Simulation summary

crystal  symmetry  system  method  remark  result  experiment
ordered Ta0.5Nb0.5Ru3  P4/mmm  neutral Vac_Ru defect (next to 4 Nb and 8 Ru), vs. pure elements, 32 atoms/cell  rev-vdW-DF2  doubtful: it includes the strain energy of another functional's geometry  E_f 2.36 eV  -
TaRhSi  Pnma  -  DFT (LDA)  -  TDDFT absorption depth at 30.4 nm 9.4 nm; TDDFT absorption depth at 58.4 nm 8.4 nm; TDDFT reflectance at 30.4 nm 1.79 %; TDDFT reflectance at 58.4 nm 27.5 %  -
RbNa2VO4  Pmn21  -  DFT-r2SCAN  -  ρ 3.16 g/cm^3; energy relative to competing phases 14 meV/atom; cohesive energy per atom 4.71 eV/atom  -
zircon-type LuPO4  I41/amd  pressure: 6 GPa  DFT-PBE  -  calculated band gap 6.06 eV  LuPO4 (I41/amd) at ambient pressure: optical gap = 8.6 eV (host exciton creation energy)
trirutile MgSb2O6  -  -  r²SCAN+rVV10  -  volume per atom 11.1 Å³/atom  volume = 10.97 Å³/atom (diffraction)
BeBrF  C2221  -  r²SCAN+rVV10  -  ρ 3.46 g/cm^3; energy relative to competing phases 34 meV/atom; cohesive energy per atom 4.38 eV/atom  -
Cs3Au3SbAs  R3m  -  DFT-r2SCAN  -  ρ 6.86 g/cm^3; cohesive energy per atom 2.81 eV/atom  -
Nb5Au2Si  I4/mcm  -  DFT-PBE  -  ρ 10.56 g/cm^3; energy relative to competing phases 44 meV/atom; cohesive energy per atom 5.99 eV/atom; total density of states (TDOS) at E_F 0.95 per eV per atom  -
Hg7O6Cl2  P-1  -  r²SCAN+D4  -  volume per atom 18.8 Å³/atom  -
L1₁-ordered PtCu  -  biaxially strained by +1% in the (0001) plane  DFT-PBEsol  -  calculated band gap 0.00 eV  -
BiSbSeTe2  C2/m  atomically thin sheet, 2L  PET-OMat-S+D3(BJ) (machine-learned potential)  -  cleavage energy E_cl 0.40 J/m²  -
rhombohedral NaN3  -  uniaxial [11-20] strain of +2%  DFT-PBEsol  -  softest optical mode frequency at q = 0 (negative if unstable) 121.8 cm-1  -
Na3Fe2O5  P-1  -  r²SCAN+U  -  magnetic moment per atom 0.50 Bohr magnetons per atom  -
NaMgSCl7  R3  -  DFT-r2SCAN  -  ρ 1.62 g/cm^3; energy relative to competing phases 85 meV/atom; cohesive energy per atom 2.60 eV/atom  -
MoSTe  P63mc  atomically thin sheet, 1-layer-thick film  PET-OMat-S+D3(BJ) (machine-learned potential)  -  cleavage energy E_cl 0.63 J/m²  -
ordered Ta1.5Nb1.5Ga  Pmm2  uniaxial [100] strain of -3%  AM05  -  DOS within ~0.2 eV of E_F 1.198 states/eV per atom  -